Simulation summary

With DFT-r2SCAN, we obtain for LiS (Fmmm) a cell volume per atom of 21.0 A^3/atom.

With DFT-PBEsol, we obtain for BeZnSeTe (Pmm2) (+3.6% uniaxial strain along [001]) a cell volume per atom of 22.5 A^3/atom.

With r²SCAN+rVV10, we obtain for RbNaAl2Cl8 (R-3) a cell volume per atom of 26.4 A^3/atom.

With MACE-MPA-0 (machine-learned potential), we obtain for InGa$_3$PSb$_3$ (Cm) a cell volume per atom of 23.6 A^3/atom.

Calculations on BeSiSb2 (I-42d) with DFT-HSE06 yield a cell volume per atom of 24.3 A^3/atom.

Calculations on HfZrV6Ge4 (Amm2) (-1.2% biaxial strain in the (001) plane) with MACE-MPA-0 (machine-learned potential) yield a cell volume per atom of 15.4 A^3/atom.

With r²SCAN+rVV10, we obtain for Ba$_2$O (P4/nmm) a cell volume per atom of 40.9 A^3/atom.

Calculations on Rb₃PuNb₂O₈ (P3̄m1) with DFT-r2SCAN yield a cell volume per atom of 19.2 A^3/atom.

With EAM (force field), we obtain for ZrPt6Al (P4/mmm) a cell volume per atom of 16.1 A^3/atom.

Measurements on PtS (P42/mmc) find a volume of 18.36 Å³/atom (diffraction). With DFT-r2SCAN, we obtain for PtS (P42/m) a cell volume per atom of 17.2 A^3/atom.

Calculations on a random alloy of Pd0.492Pt0.508 (Fm-3m) with DFT-r2SCAN yield a cell volume per atom of 15.1 A^3/atom.

Calculations on a random alloy of Sr$_{0.257}$Ba$_{0.743}$O$_2$ (I4/mmm) with DFT-r2SCAN yield a cell volume per atom of 16.1 A^3/atom.

Calculations on Ta$_2$ON$_2$ (Imm2) with DFT-r2SCAN yield a cell volume per atom of 11.4 A^3/atom.

Calculations on ordered GaAs$_{0.8}$Sb$_{0.2}$ (R3m) with DFT-HSE06 yield a cell volume per atom of 24.1 A^3/atom.

With r²SCAN+U+rVV10, we obtain for MgMn$_5$Cl$_{12}$ (C2/m) a cell volume per atom of 22.7 A^3/atom.

Calculations on CrGeOS (R3m) with r²SCAN+rVV10 yield a cell volume per atom of 15.1 A^3/atom.

With DFT-r2SCAN, we obtain for PuMnBe$_2$H$_8$ (P$\bar{3}$1m) a cell volume per atom of 7.3 A^3/atom.

With DFT-r2SCAN, we obtain for Rb$_4$GeSiO$_6$ (Cm) a cell volume per atom of 18.8 A^3/atom.

Calculations on YMg3Ag2 (P63/mmc) with DFT-r2SCAN yield a cell volume per atom of 21.5 A^3/atom.

With rVV10, we obtain for C$_{10}$H$_{12}$N$_4$O$_5$Se (P1) a cell volume per atom of 9.4 A^3/atom.

Calculations on SrEuZnTe$_3$ (Cmcm) with r²SCAN+rVV10 yield a cell volume per atom of 32.5 A^3/atom.

When Pt (Fm-3m) is measured, the volume is 15.09 Å³/atom (diffraction). With DFT-r2SCAN, we obtain for face-centered cubic Pt a cell volume per atom of 15.3 A^3/atom.

Calculations on ordered CdS$_{0.4}$Te$_{0.6}$ (I$\bar{4}$m2) with PBEsol+D3(BJ) yield a cell volume per atom of 29.2 A^3/atom.

With DFT-r2SCAN, we obtain for SrCoGa$_2$ (Cmcm) a cell volume per atom of 20.6 A^3/atom.

With DFT-r2SCAN, we obtain for Sc2PdAl8 (P4/mmm) a cell volume per atom of 17.1 A^3/atom.

In the lab, Lu6Ge4O17 (P2/c) shows a volume of 13.47 Å³/atom (diffraction). Calculations on Lu$_6$Ge$_4$O$_{17}$ (P2/c) with DFT-r2SCAN yield a cell volume per atom of 13.6 A^3/atom.

Calculations on Ru$_2$NiAl$_2$ (I4mm) (+1.2% uniaxial strain along [001]) with DFT-r2SCAN yield a cell volume per atom of 12.8 A^3/atom.

Calculations on GaBNAs (Amm2) with r²SCAN+rVV10 yield a cell volume per atom of 16.3 A^3/atom.

Calculations on Sc$_3$OsZn$_2$ (Cmmm) with DFT-r2SCAN yield a cell volume per atom of 17.8 A^3/atom.

With r²SCAN+rVV10, we obtain for Ca$_3$Y$_3$MgSe$_8$ (R$\bar{3}$m) a cell volume per atom of 25.7 A^3/atom.

With DFT-r2SCAN, we obtain for tetragonal BaC$_2$ a cell volume per atom of 23.1 A^3/atom.

With DFT-PBEsol, we obtain for PtNi4 (I4/mmm) a cell volume per atom of 11.5 A^3/atom.